Rh2CoV3 (Cmmm) was studied in r²SCAN, where its largest spin moment within a sphere equals 1.26 μB. Within r²SCAN, Mn2Hf2Si2C (C2/m) is found to have a largest spin moment within a sphere of 1.62 μB. Within r²SCAN, Fe3Th7 (P63mc) is found to have a largest spin moment within a sphere of 1.01 μB, a mean spin splitting in the top 1 eV of filled states of 0.018 eV, a mean spin splitting in the bottom 1 eV of empty states of 0.017 eV, a largest spin polarisation of a current of 0.0 % and a best other order less best altermagnet of 5.4 meV per magnetic atom. FeSrGe2 (P21/m) was studied in r²SCAN, where its largest spin moment within a sphere equals 2.65 μB. Au4AgV (Pmmm) was studied in r²SCAN, where its largest spin moment within a sphere equals 2.33 μB. Within r²SCAN, IrLu3O7 (P21/m) is found to have a largest spin moment within a sphere of 0.80 μB and a best other order less best altermagnet of -2.7 meV per magnetic atom. Within r2SCAN+U, Ni2SiO4 (Fd-3m) is found to have a largest spin moment within a sphere of 1.70 μB and a best other order less best altermagnet of -11 meV per magnetic atom. Experiment gives Ni2SiO4 (Pnma) an ordered moment of 2.08 μB (for Ni, 2 K, neutron powder diffraction). Within r²SCAN, MgCuNaF6 (P312) is found to have a largest spin moment within a sphere of 1.22 μB. Within r²SCAN, Cu5CoY6 (Immm) is found to have a largest spin moment within a sphere of 1.56 μB. Rh3V2Nb (P4/mmm) was studied in r²SCAN, where its largest spin moment within a sphere equals 1.03 μB. Within r²SCAN, ScAg2SrF8 (P-1) is found to have a largest spin moment within a sphere of 0.33 μB. Within r²SCAN, CrCo6Ga5 (Cmmm) is found to have a largest spin moment within a sphere of 2.28 μB. CrY2BaN4 (Cmcm) was studied in r²SCAN, where its largest spin moment within a sphere equals 1.40 μB. Within r2SCAN+U, WCrInO6 (P-31c) is found to have a largest spin moment within a sphere of 2.41 μB. Within r²SCAN, HgRbCsF6 (P3m1) is found to have a largest spin moment within a sphere of 0.57 μB. Ga2CuIr2FeHf2 (P-4m2) was studied in r²SCAN, where its largest spin moment within a sphere equals 2.30 μB.